Calculated properties

MgBaO2 (P3121) was studied in HSE06 hybrid DFT, where its lattice contribution to the thermal conductivity at 300 K, maximum over all directions (Boltzmann transport, HSE06) equals 4.03 W/m·K.
Within HSE06+D3, GaGeTe (R-3m) (temperature: 300) is found to have a lattice contribution to the thermal conductivity at 300 K, maximum over all directions (Boltzmann transport, HSE06) of 19.07 W/m·K, an isotopically pure mean κ_L at 300 K (HSE06, BTE) of 14.81 W/m·K, a 4ph share of the total scattering rate of heat-carrying phonons at 300 K (HSE06 phonon BTE) of 9.0 %, a phonon mean free path at 50% cumulative lattice thermal conductivity at 300 K (BTE, HSE06) of 90.6 nm, a lattice thermal conductivity κ_a at 300 K (Boltzmann transport, HSE06 hybrid functional) of 19.07 W/m·K and a κ_lat along the b axis at 300 K from the phonon Boltzmann equation in HSE06 of 19.07 W/m·K.
AcHO (F-43m) (temperature: 300) was studied in HSE06 hybrid DFT, where its lattice contribution to the thermal conductivity at 300 K, maximum over all directions (Boltzmann transport, HSE06) equals 20.47 W/m·K, its isotopically pure mean κ_L at 300 K (HSE06, BTE) equals 20.47 W/m·K, its 4ph share of the total scattering rate of heat-carrying phonons at 300 K (HSE06 phonon BTE) equals 6.5 %, its phonon mean free path at 50% cumulative lattice thermal conductivity at 300 K (BTE, HSE06) equals 240.5 nm, its lattice thermal conductivity κ_a at 300 K (Boltzmann transport, HSE06 hybrid functional) equals 20.47 W/m·K and its κ_lat along the b axis at 300 K from the phonon Boltzmann equation in HSE06 equals 20.47 W/m·K.
Within HSE06 hybrid DFT, Ga3InS4 (P21/m) (temperature: 300) is found to have a lattice contribution to the thermal conductivity at 300 K, maximum over all directions (Boltzmann transport, HSE06) of 16.04 W/m·K, an isotopically pure mean κ_L at 300 K (HSE06, BTE) of 7.26 W/m·K, a 4ph share of the total scattering rate of heat-carrying phonons at 300 K (HSE06 phonon BTE) of 7.0 %, a phonon mean free path at 50% cumulative lattice thermal conductivity at 300 K (BTE, HSE06) of 91.6 nm, a lattice thermal conductivity κ_a at 300 K (Boltzmann transport, HSE06 hybrid functional) of 2.63 W/m·K and a κ_lat along the b axis at 300 K from the phonon Boltzmann equation in HSE06 of 16.04 W/m·K.
scheelite-type HfGeO4 was studied in HSE06 hybrid DFT, where its lattice contribution to the thermal conductivity at 300 K, maximum over all directions (Boltzmann transport, HSE06) equals 13.75 W/m·K and its relative increase in HSE06 κ_ph at T = 300 K with all elements monoisotopic equals 0.96 %.
In experiments on KZnF3 (Pm-3m), the thermal conductivity is 5.5 W/(m K) (295 K). Within HSE06 hybrid DFT, perovskite KZnF3 (Pm-3m) (temperature: 300) is found to have a lattice contribution to the thermal conductivity at 300 K, maximum over all directions (Boltzmann transport, HSE06) of 2.96 W/m·K, an isotopically pure mean κ_L at 300 K (HSE06, BTE) of 2.97 W/m·K, a 4ph share of the total scattering rate of heat-carrying phonons at 300 K (HSE06 phonon BTE) of 26.1 %, a phonon mean free path at 50% cumulative lattice thermal conductivity at 300 K (BTE, HSE06) of 2.9 nm, a lattice thermal conductivity κ_a at 300 K (Boltzmann transport, HSE06 hybrid functional) of 2.96 W/m·K and a κ_lat along the b axis at 300 K from the phonon Boltzmann equation in HSE06 of 2.96 W/m·K.
Within HSE06 hybrid DFT, spinel Fe2MnO4 (temperature: 300) (remark: without scattering by spins) is found to have a lattice contribution to the thermal conductivity at 300 K, maximum over all directions (Boltzmann transport, HSE06) of 14.86 W/m·K, an isotopically pure mean κ_L at 300 K (HSE06, BTE) of 14.88 W/m·K, a lattice thermal conductivity κ_a at 300 K (Boltzmann transport, HSE06 hybrid functional) of 14.86 W/m·K, a κ_lat along the b axis at 300 K from the phonon Boltzmann equation in HSE06 of 14.86 W/m·K and a component of the lattice thermal conductivity tensor along c at 300 K (DFT-HSE06, BTE) of 14.86 W/m·K.